DFT results

In experiments on GaLiSe2 (Pna21), the volume is 22.98 Å³/atom (diffraction). At the rev-vdW-DF2 level, chalcopyrite GaLiSe2 shows an atomic volume of 23.5 Å^3/atom. At the r²SCAN+rVV10 level, Cs3TlBr6 (R-3c) shows an atomic volume of 38.2 Å^3/atom. In experiments on Ir2YSi2 (P4/nmm), the volume is 16.12 Å³/atom (293 K, diffraction). According to r²SCAN+rVV10, CaBe2Ge2-type Ir2YSi2 has an atomic volume of 16.5 Å^3/atom. When RuTi (Pm-3m) is measured, the volume is 14.42 Å³/atom (diffraction). According to r2SCAN meta-GGA, B2 RuTi has an atomic volume of 14.5 Å^3/atom. According to r2SCAN meta-GGA, NaN3 (R-3m, No. 166) (at 5 GPa) has an atomic volume of 12.4 Å^3/atom. At the HSE06 hybrid DFT level, HfNF (Pbcm, No. 57) shows an atomic volume of 12.6 Å^3/atom. According to GGA-PBE, AlBeRhLi (F-43m, No. 216) has an atomic volume of 12.2 Å^3/atom. At the r2SCAN meta-GGA level, ordered MgTe0.5Se0.5 (P-6m2, No. 187) shows an atomic volume of 23.4 Å^3/atom. At the PBE+D3(BJ) level, ordered In0.5Al0.25Ga0.25S0.25Se0.75 (P3m1, No. 156) shows an atomic volume of 25.9 Å^3/atom. At the r2SCAN meta-GGA level, PdRaH2 (P3_121, No. 152) shows an atomic volume of 17.6 Å^3/atom. According to MACE-MPA-0 (machine-learned potential), Al2IrRh (P4/mmm, No. 123) has an atomic volume of 13.6 Å^3/atom. Experimentally, AlAs (F-43m) has a volume of 22.67 Å³/atom (diffraction). At the AM05 level, zinc-blende AlAs shows an atomic volume of 23.0 Å^3/atom. According to GGA-PBEsol, wurtzite MgSe has an atomic volume of 26.1 Å^3/atom. When ScB2 (P6/mmm) is measured, the volume is 10.08 Å³/atom (diffraction). At the GGA-PBEsol level, AlB2-type ScB2 (P6/mmm, No. 191) shows an atomic volume of 9.8 Å^3/atom. Measurements on Pd2Ta (Immm) find a volume of 15.36 Å³/atom (diffraction). According to PET-OMAD-S (machine-learned potential), Pd2Ta (Immm, No. 71) has an atomic volume of 15.3 Å^3/atom. According to r²SCAN+rVV10, BeBrCl (Cmmm) has an atomic volume of 22.8 Å^3/atom.